First-principles data

When Sr2Ag6Zn3 [R-3c, rhombohedral] is calculated with r2SCAN, the ρλ along the worst axis is 15.7 ×10⁻¹⁶ Ω m².
We ran r2SCAN on BeGeAsP [I2_12_12_1, orthorhombic] and found that its effective mass of holes in the a direction is 0.33 mₑ, its effective hole mass parallel to b is 0.33 mₑ and its hole effective mass along c is 0.37 mₑ.
When PdPt2Al2 [P4/mbm, tetragonal] is calculated with r2SCAN, the Pd 4d PDOS at EF (states/eV/Pd atom) is 0.27, the Pt 5d PDOS at EF (states/eV/Pt atom) is 0.14 and the Al 3p PDOS at EF (states/eV/Al atom) is 0.27.
We ran r²SCAN+rVV10 on Ba5Bi2OSe [P4/mmm, tetragonal] and found that its C11 is 70.5 GPa, its C12 is 20.3 GPa, its C13 is 19.6 GPa, its C33 is 69.0 GPa, its C44 is 17.5 GPa and its C66 is 24.2 GPa.
When Mo2SiGe3 [Cm, monoclinic] is calculated with PET-OMAD-S (machine-learned potential), the lowest zone-center optical phonon frequency (negative if imaginary) is 151.0 cm-1.
We ran HSE06+D3(BJ) on C12H8N2S4 [P-1, triclinic] and found that its theoretical Eg is 1.9 eV.
We ran r²SCAN+rVV10 with the gap of HSE06, with independent particles on LaBi5O9 [Cm, monoclinic] and found that its largest principal refractive index in the long-wavelength limit is 2.42 and its Wemple–DiDomenico oscillator energy is 6.2 eV.
We ran r²SCAN+rVV10 on CuSn2As3 [Cc, monoclinic] and found that its theoretical Eg (with SOC) is 0.00 eV.
We ran r²SCAN+rVV10 shifted to the HSE06 gap on In2Se3 [Cc, monoclinic] and found that its index of refraction at 589 nm for light polarized 6° from the c-axis is 2.89, its index of refraction along b at a wavelength of 589 nm is 2.94 and its refractive index at 589 nm nearly normal to the bc plane is 3.04.
When BaSbO2At [Cmcm, orthorhombic] is calculated with r²SCAN+rVV10, the conduction-band effective mass is 0.74 mₑ.
We ran HSE06+D3(BJ) on the neutral tungsten vacancy (site 3 of 3) in NbW3S5Se3 [P3m1, trigonal] (relative to the pure elements, supercell of 36 atoms) (remark: doubtful: it includes the strain energy of another functional's geometry) and found that its defect formation enthalpy ΔHf is 6.4 eV.
When CaYAl4 [F-43m, cubic] is calculated with r2SCAN, the ε2 at 3 eV excluding the intraband (Drude) term is 14 and the ε2 at 5 eV excluding the intraband (Drude) term is 5.5.
We ran r²SCAN+rVV10 on RbKAs2P [Fmmm, orthorhombic] and found that its main component Vzz of the EFG tensor at Rb is 3.45 ×10²¹ V/m², its Rb quadrupolar asymmetry parameter ηQ is 0.55, its Rb quadrupolar coupling magnitude is 11.1 MHz, its highest nuclear quadrupole resonance frequency of rubidium is 5.85 MHz, its main component Vzz of the EFG tensor at K is 1.13 ×10²¹ V/m² and its K quadrupolar asymmetry parameter ηQ is 0.04.
We ran r2SCAN on Eu2GeB2O8 [Pbcn, orthorhombic] and found that its C11 is 308 GPa, its C12 is 102 GPa, its C13 is 84.9 GPa, its C22 is 234 GPa, its C23 is 75.7 GPa and its C33 is 174 GPa.
When C22H22N4 [P-1, triclinic] is calculated with HSE06, the theoretical smallest direct band-gap energy Eg,dir is 4.30 eV and the theoretical Eg (with SOC) is 4.27 eV.
We ran HSE06 on the Ta6Nb(11-20) surface [R-3, rhombohedral] (t_film = 12.3 Å) and found that its D(E) averaged from about 0.2 eV below to about 0.2 eV above EF is 1.085 states/eV per atom.
We ran r2SCAN on TlScW2O8 [C2/c] and found that its per-atom electron population of the occupied W(5d) states is 3.1, its occupied W 5d band center relative to the valence band maximum is -4.69 eV, its per-atom electron population of the occupied O(2p) states is 4.8 and its occupied O 2p band center relative to the valence band maximum is -3.00 eV.
We ran r2SCAN on La2IrAu3Ga4 [P-4m2] and found that its La 5d PDOS at EF (states/eV/La atom) is 0.74, its La 4f PDOS at EF (states/eV/La atom) is 0.078, its Ir 5d PDOS at EF (states/eV/Ir atom) is 0.83, its Au 5d PDOS at EF (states/eV/Au atom) is 0.11, its Ga 4s PDOS at EF (states/eV/Ga atom) is 0.033 and its Ga 4p PDOS at EF (states/eV/Ga atom) is 0.38.
When UAu2Si2 (I4/mmm) is measured, the band gap is 0 eV (a metal, no gap). We ran HSE06 on UAu2Si2 [I4/mmm, tetragonal] and found that its theoretical Eg is 0.0 eV.
We ran r²SCAN shifted to the HSE06 gap on Mg4B6O12Se [I-43m, cubic] and found that its direct absorption onset at α = 10 μm⁻¹ is 7.49 eV, its absorption coefficient at 589 nm from direct transitions is 0.00 per μm and its maximum theoretical PV efficiency for a 0.5-micrometer-thick absorber (direct absorption only) is 0.0 %.
We ran r2SCAN on BaIn2O4 [P2_1/m, monoclinic] (calculated at 600 K) and found that its cubic force at classical thermal amplitudes (% of harmonic) is 23, its percent of heat-carrying phonon scattering due to four-phonon processes is 10 and its 100 × κC/(κP + κC) is 14.
We ran r2SCAN on La2Pt4Ga5 [Fmmm] and found that its ρλ along the worst axis is 43.8 ×10⁻¹⁶ Ω m².
When SrAs [P-62m, hexagonal] is calculated with r²SCAN+rVV10, the volume is 31 Å³ per atom.
When the CoN(100) surface [P4_2/mnm, tetragonal] is calculated with r2SCAN, the γ_surf is 1.3 J m-2.
When Y3Rh5Ga2 [P4/mbm, tetragonal] is calculated with r2SCAN, the ε2 at 0.5 eV excluding the intraband (Drude) term is 73, the ε2 at 0.75 eV excluding the intraband (Drude) term is 39, the ε2 at 1 eV excluding the intraband (Drude) term is 31, the ε2 at 1.25 eV excluding the intraband (Drude) term is 25, the ε2 at 1.5 eV excluding the intraband (Drude) term is 18 and the ε2 at 2 eV excluding the intraband (Drude) term is 16.
When TlHgVCl4 [P21/m] is calculated with r²SCAN+U+rVV10, the energy above the hull (EAH) is 175 meV/atom, the ρ is 4.74 g/cm3 and the formation energy with SOC is -1.024 eV per atom.
We ran rVV10 on C2H14F4O5SZr [P-1] and found that its lattice parameter a is 7.227 Å, its unit-cell parameter b is 8.256 Å, its c lattice constant is 9.251 Å, its ρ is 2.073 g/cm3 and its ⟨dNN⟩ is 1.204 Å.
We ran r2SCAN on Ca3Ni3Zn [Cmcm, orthorhombic] and found that its plasma energy ħω_p is 3.19 eV, its root-mean-square Fermi velocity is 3.87 ×10⁵ m/s, its resistivity–mean free path product (ρλ) is 20.1 ×10⁻¹⁶ Ω m², its minimum plasma energy ħω_p is 3.01 eV, its maximum plasma frequency is 3.46 eV and its best-axis ρλ is 17.9 ×10⁻¹⁶ Ω m².
We ran r²SCAN+rVV10 on GaPSe2S2 [C2, monoclinic] and found that its energy above the hull (EAH) is 2 meV/atom, its cohesive energy (E_coh) is 3.45 eV per atom and its ρ is 3.73 g/cm3.
When Y3Mg4Rh4 [Immm, orthorhombic] is calculated with r2SCAN, the reflectivity for light of wavelength 450 nm is 56 %, the reflectivity for light of wavelength 550 nm is 63 %, the reflectivity for light of wavelength 633 nm is 65 % and the reflectivity for light of wavelength 650 nm is 64 %.
When Hf3RuAl3Si2 [P-62m, hexagonal] is calculated with r2SCAN, the on-site magnetic moment m_Hf is 0.05 Bohr magnetons.
We ran optB86b-vdW on L12 TiAl3 [Pm-3m, cubic] (remark: without LO-TO splitting) and found that its highest-frequency Γ mode without LO–TO splitting is 348 cm-1.